tetragonal AgInTe2 in No. 115, holes | r²SCAN+SOC (remark: The undoped crystal's own electrons and holes change the coefficient by 10 μV/K or more up to 10¹⁸ per cm³ at 300 K, up to 10¹⁹ at 600 K and up to 10²⁰ at 900 K, and the second set's often at heavier doping and lower temperature too. Those values, of which some even have their sign reversed, hang on the gap, and on giving electrons and holes the same relaxation time. r2SCAN usually makes a gap too narrow. HSE06 gives these bands a gap of 0.45 eV) | Seebeck coefficient at 300 K and a carrier concentration of 1e+18 cm⁻³: 282 uV/K | Seebeck coefficient at 300 K and a carrier concentration of 1e+19 cm⁻³: 215 uV/K | Seebeck coefficient at 300 K and a carrier concentration of 1e+20 cm⁻³: 101 uV/K | Seebeck coefficient at 300 K and a carrier concentration of 1e+21 cm⁻³: 35 uV/K
C15 ZrMo2 in No. 227 | r²SCAN0 | formation energy per atom: -0.12 eV per atom; vs observed: formation enthalpy = -17.4 kJ/mol (powder, high-temperature direct synthesis calorimetry)
TmVO4 in I41/amd | Slack's formula on r²SCAN+U's elastic constants | lattice thermal conductivity at 300 K from the Slack model: 4.42 W/(m K)
monoclinic CsRbKAuPb3Sn in No. 7 | DFT (r2SCAN) | formation energy per atom: -0.39 eV per atom